Computed values

With G0W0 with the Bethe-Salpeter equation (from r2SCAN), we obtain for lithium tantalum sulfide (Li3TaS4) [Pmn2_1] a calculated optical gap by G0W0 and the Bethe-Salpeter equation of 3.50 eV, an energy of the lowest direct exciton by G0W0 and the Bethe-Salpeter equation of 3.57 eV and a calculated binding energy of the exciton that the optical gap counts of 1.25 eV.
In the lab, Li3PO4 (Pnma) shows an optical gap of 8.37 eV (single crystal, 78 K, optical absorption edge at K = 100 cm-1). Calculations on β-trilithium phosphate [Pmn2_1] with G0W0 with the Bethe-Salpeter equation (from r2SCAN) (remark: estimated for the indirect exciton, with the direct one at 8.73 eV) yield a calculated optical gap by G0W0 and the Bethe-Salpeter equation of 8.61 eV.